Calculated properties

La2Ni4GeP3 [P-4m2] by r²SCAN → superconducting gap 0.38 meV, gap spread 130 %, London penetration depth 67 nm, coherence length 130 nm, Sommerfeld coefficient with phonon enhancement 21 mJ/(K² mol of formula units), states of both spins at Fermi level 0.55 per eV per atom
CrAu4 [I4/m] by r²SCAN → rms displacement at 298 K (Cr, c) 0.091 Å, rms displacement at 298 K (Cr, perpendicular to c) 0.092 Å, rms displacement at 298 K (Au, c) 0.092 Å, rms displacement at 298 K (Au, perpendicular to c) 0.092 Å
CdBi2 [I4122] by r²SCAN+rVV10 → states at the Fermi level per eV per atom of its element (Cd 4d) 0.003, states at the Fermi level per eV per atom of its element (Bi 6s) 0.004, states at the Fermi level per eV per atom of its element (Bi 6p) 0.097
molybdenum phosphide [Pnma] by r²SCAN → density of states within about 0.4 eV of the Fermi level 0.536 states/eV per atom, shear modulus (Hill average) 120.7 GPa, Young's modulus (Hill average) 302.0 GPa, Poisson's ratio (Hill average) 0.251, longitudinal speed of sound in a polycrystal 7.075 km/s, transverse speed of sound in a polycrystal 4.078 km/s
LaMgON [Pca21] by r²SCAN (remark: signs depend on the cell's orientation) → ions' part of the Pockels coefficient (r13) 3.00 pm/V, ions' part of the Pockels coefficient (r51) 2.68 pm/V, ions' part of the Pockels coefficient (r33) 1.79 pm/V, ions' part of the Pockels coefficient (r23) 2.50 pm/V, ions' part of the Pockels coefficient (r42) 0.35 pm/V
Ba2CdBi2 [Ibam] by r²SCAN+rVV10 → field gradient Vzz (Ba) -2.61 ×10²¹ V/m², field gradient's asymmetry (Ba) 0.69, quadrupole coupling size (Ba) 14.9 MHz, highest NQR line (Ba) 8.00 MHz, field gradient Vzz (Cd) 1.35 ×10²¹ V/m², field gradient's asymmetry (Cd) 0.02
C14H6BiClN2O4 [P-1] by r²SCAN+rVV10 → mean Bader basin volume (Bi) 19.0 Å³, mean Bader basin volume (C) 8.9 Å³, mean Bader basin volume (O) 16.2 Å³, mean Bader basin volume (N) 13.0 Å³, mean Bader basin volume (H) 5.9 Å³, mean Bader basin volume (Cl) 34.7 Å³
orthorhombic lanthanum indate [Pnma], ε = -2.25% along [100], all other strain components zero by GGA-PBEsol → static permittivity 25.2 [observed: unstrained LaInO3 (orthorhombic perovskite, Pnma): static permittivity 23.7 (single crystal)]
LiTi2(PO4)3 [R-3c], holes by HSE06 + SOC → Seebeck coefficient at 600 K (doping 1e+18 per cm³) 687 μV/K, Seebeck coefficient at 600 K (doping 1e+19 per cm³) 489 μV/K, Seebeck coefficient at 600 K (doping 1e+20 per cm³) 293 μV/K, Seebeck coefficient at 600 K (doping 1e+21 per cm³) 114 μV/K
LuBi(BO3)2 [R-3], tin at the bismuth position by DD-RSH-CAM → transition level above valence band (+1/-1) 3.62 eV, transition level below conduction band (+1/-1) 2.88 eV
K3NpO4(OH)2·2H2O [P21/c], temp. 300 K by r²SCAN → lattice thermal conductivity (a) 1.0 W/(m K), lattice thermal conductivity (b) 0.96 W/(m K), lattice thermal conductivity (c) 1.1 W/(m K)
Zr3Cu3O [Fd-3m], u: 3.0, double counting: fixed, bands: pbesol, kelvin: 600 by PBEsol+DMFT at 600 K with U = 3 eV and a fixed double counting → magnetic ions' share of the states at the poorer edge of the gap by DMFT, taken as 0 if there is no gap or a wide band sets it 0.00 %
Ca4MgSi2N6 [Fddd], calcium monovacancy, Wyckoff position 16g (0.12, 0.12, 0.47) by r²SCAN with HSE06 band edges (remark: further charges may be stable) → emission width at 300 K (electron capture at charge -1) 0.50 eV
V6B3C [Amm2] by HSE → lowest optical phonon at the zone centre (negative if imaginary) 246.6 cm⁻¹
K2ZnSi [Cmcm] by r²SCAN shifted to the HSE06 gap → theoretical onset above band gap 0.35 eV, onset of direct absorption at 10 per μm 2.03 eV, direct absorption at 589 nm 17 per μm, efficiency of an ideal solar cell 0.5 μm thick by direct absorption 18.0 %
C7H5Cl2O2Re [P21/m] by r²SCAN+rVV10 → nearest neighbours (H–C) 1.08 Å, nearest neighbours (C–O) 1.15 Å, nearest neighbours (Re–C) 1.91 Å, nearest neighbours (Re–Cl) 2.45 Å